compound; symmetry; case; theory; remark; result; lab value
tetragonal Pd7AsP2; I4/mmm; -; r2SCAN meta-GGA; -; "ΔE_hull 76 meV per atom; atomization energy per atom 4.24 eV/atom; N(EF) 0.50 per eV per atom; band-structure Sommerfeld coefficient γ_band 11.7 mJ/(mol K²); ρ 9.61 g/cm^3"; -
tetragonal YScP2; P4/mmm; -; PET-OMAD-S (machine-learned potential); -; "average linear thermal expansion coefficient at 300 K 12.86 10⁻⁶/K; Grüneisen parameter at 300 K 1.868; heat capacity Cp at 300 K 92.20 J/(mol K); S(298.15 K) 105.96 J/(mol K)"; -
Hf4MnCu; P4/mmm; +1% uniaxial strain along [100]; PBEsol+DMFT; -; linear specific heat coefficient γ 32.958 mJ/(mol K²); -
orthorhombic Y5AuSb2; Pnma; -; r2SCAN+rVV10; -; "ΔE_hull 2 meV per atom; atomization energy per atom 4.88 eV/atom; N(EF) 0.75 per eV per atom; band-structure Sommerfeld coefficient γ_band 14.16 mJ/(mol K²); ρ 6.70 g/cm^3; SOC-corrected formation energy -1.010 eV/atom"; -
RhCu3; I4/mmm; (100) surface, 3.7 Å film; PBEsol+DMFT; -; linear specific heat coefficient γ 7.660 mJ/(mol K²); -
hexagonal LaPd5; P6/mmm; -; r2SCAN meta-GGA; -; "ΔE_hull 0.0 meV per atom; atomization energy per atom 4.67 eV/atom; N(EF) 0.99 per eV per atom; band-structure Sommerfeld coefficient γ_band 13.98 mJ/(mol K²); ρ 10.07 g/cm^3"; -
monoclinic Na2PuZr2Se6; C2/m; -; r2SCAN+rVV10; -; "ΔE_hull 31 meV per atom; atomization energy per atom 4.72 eV/atom; N(EF) 0.36 per eV per atom; band-structure Sommerfeld coefficient γ_band 9.2 mJ/(mol K²); ρ 5.58 g/cm^3; SOC-corrected formation energy -1.611 eV/atom"; -
monoclinic ordered Mg0.5Cd0.5Te; Cm; -; r2SCAN+rVV10; -; "heat capacity at 50 K and constant volume 22.6 J/(mol K); heat capacity at 100 K and constant volume 36.4 J/(mol K); heat capacity at 200 K and constant volume 45.4 J/(mol K); heat capacity at 298 K and constant volume 47.8 J/(mol K); heat capacity at 600 K and constant volume 49.4 J/(mol K); heat capacity at 1000 K and constant volume 49.6 J/(mol K)"; -
hexagonal Hf3Zr3CrBi2; P-62m; -; r2SCAN meta-GGA; -; "ΔE_hull 83 meV per atom; atomization energy per atom 5.08 eV/atom; N(EF) 0.57 per eV per atom; band-structure Sommerfeld coefficient γ_band 12.15 mJ/(mol K²); ρ 10.56 g/cm^3; SOC-corrected formation energy -0.150 eV/atom"; -
non-crystalline La2O3-Al2O3-ZrO2 (18.9 mol% Al2O3 and 11.3 mol% ZrO2, balance La2O3); -; -; r2SCAN+rVV10; a learned potential made the glass; "phonon entropy Sph (T = 300 K) 2.89 k_B per atom; energy of zero-point motion 57.3 meV per atom"; -
monoclinic RhSbP; P21/c; -; r2SCAN meta-GGA; -; "heat capacity at 50 K and constant volume 12.9 J/(mol K); heat capacity at 100 K and constant volume 36.6 J/(mol K); heat capacity at 200 K and constant volume 59.4 J/(mol K); heat capacity at 298 K and constant volume 66.9 J/(mol K); heat capacity at 600 K and constant volume 72.6 J/(mol K); heat capacity at 1000 K and constant volume 74.1 J/(mol K)"; -
pyrochlore Lu2Sn2O7; -; -; r2SCAN meta-GGA; -; "volume V at T = 300 K 12.57 Å³/atom; theoretical density at a temperature of 300 K 8.40 g/cm^3; static bulk modulus 192 GPa; volumetric elastic modulus at 0 K 188 GPa; volumetric elastic modulus at 300 K 184 GPa; Cp at 300 K 218 J/(mol K)"; heat capacity = 212.4 J/(mol K) (powder, 298.15 K, adiabatic calorimetry)
UFe4Al8; I4/mmm; -; r2SCAN meta-GGA; -; "phonon entropy Sph(50 K) 14 J/(mol K); phonon entropy Sph(100 K) 72 J/(mol K); phonon entropy Sph(200 K) 208 J/(mol K); phonon entropy Sph(298 K) 316 J/(mol K); phonon entropy Sph(600 K) 528 J/(mol K); phonon entropy Sph(1000 K) 690 J/(mol K)"; -
orthorhombic Ca2LaRh2; Immm; -; r2SCAN meta-GGA; -; "ΔE_hull 37 meV per atom; atomization energy per atom 4.29 eV/atom; N(EF) 0.46 per eV per atom; band-structure Sommerfeld coefficient γ_band 5.45 mJ/(mol K²); ρ 5.69 g/cm^3"; -
monoclinic PdCu4Au; P21/m; -; r2SCAN meta-GGA; -; "ΔE_hull 38 meV per atom; atomization energy per atom 3.91 eV/atom; N(EF) 0.27 per eV per atom; band-structure Sommerfeld coefficient γ_band 3.84 mJ/(mol K²); ρ 11.8 g/cm^3; SOC-corrected formation energy -0.068 eV/atom"; -
hexagonal Na6MnO4; P63mc; -; r2SCAN+U; -; "phonon entropy Sph(50 K) 18 J/(mol K); phonon entropy Sph(100 K) 75 J/(mol K); phonon entropy Sph(200 K) 192 J/(mol K); phonon entropy Sph(298 K) 284 J/(mol K); phonon entropy Sph(600 K) 462 J/(mol K); phonon entropy Sph(1000 K) 600 J/(mol K)"; -
tetragonal TiSn2O4; P42/mbc; -; r2SCAN, harmonic; -; "lattice vibrational entropy (r2SCAN, T = 298 K) 167.3 J/(mol K); maximum Γ-point phonon frequency ω_max (r²SCAN, no non-analytic term correction) 653 cm⁻¹; wavenumber of the largest imaginary mode at the r²SCAN level (written as negative, 0 if absent) 0 cm⁻¹; r2SCAN frequency of the lowest optical mode at Γ (negative values denote imaginary frequencies) 40 cm⁻¹; average phonon frequency (r2SCAN) 306 cm⁻¹; DFT-r2SCAN zero point energy 56.9 meV per atom"; -
tetragonal Fe4Al3; I4/mmm; -; r2SCAN meta-GGA; -; "ΔE_hull 38 meV per atom; atomization energy per atom 4.40 eV/atom; N(EF) 0.33 per eV per atom; band-structure Sommerfeld coefficient γ_band 5.53 mJ/(mol K²); ρ 5.67 g/cm^3"; -
monoclinic Ca2InVO6; P21/c; -; r2SCAN meta-GGA; -; "phonon entropy Sph(50 K) 10 J/(mol K); phonon entropy Sph(100 K) 45 J/(mol K); phonon entropy Sph(200 K) 129 J/(mol K); phonon entropy Sph(298 K) 201 J/(mol K); phonon entropy Sph(600 K) 354 J/(mol K); phonon entropy Sph(1000 K) 476 J/(mol K)"; -
rhombohedral Ti5CN4; R-3m; -; r2SCAN meta-GGA; -; "ΔE_hull 11 meV per atom; atomization energy per atom 6.78 eV/atom; N(EF) 0.39 per eV per atom; band-structure Sommerfeld coefficient γ_band 9.2 mJ/(mol K²); ρ 5.31 g/cm^3"; -
tetragonal La2PtAu3Sn4; P-4m2; -; r2SCAN meta-GGA; -; "ΔE_hull 49 meV per atom; atomization energy per atom 4.41 eV/atom; N(EF) 0.46 per eV per atom; band-structure Sommerfeld coefficient γ_band 10.8 mJ/(mol K²); ρ 10.59 g/cm^3; SOC-corrected formation energy -0.727 eV/atom"; -
cubic NiCu; Fd-3m; -; r2SCAN meta-GGA; -; "ΔE_hull 109 meV per atom; atomization energy per atom 4.17 eV/atom; N(EF) 1.02 per eV per atom; band-structure Sommerfeld coefficient γ_band 4.82 mJ/(mol K²); ρ 9.26 g/cm^3"; -
trigonal LaScTeO6; P-31c; -; r2SCAN meta-GGA; -; "heat capacity at 50 K and constant volume 28.8 J/(mol K); heat capacity at 100 K and constant volume 68.4 J/(mol K); heat capacity at 200 K and constant volume 132.3 J/(mol K); heat capacity at 298 K and constant volume 169.2 J/(mol K); heat capacity at 600 K and constant volume 207.0 J/(mol K); heat capacity at 1000 K and constant volume 217.8 J/(mol K)"; -
hexagonal TiMnP; P-62m; -; r2SCAN meta-GGA; -; "ΔE_hull 34 meV per atom; atomization energy per atom 4.79 eV/atom; N(EF) 0.49 per eV per atom; band-structure Sommerfeld coefficient γ_band 3.45 mJ/(mol K²); ρ 5.73 g/cm^3"; -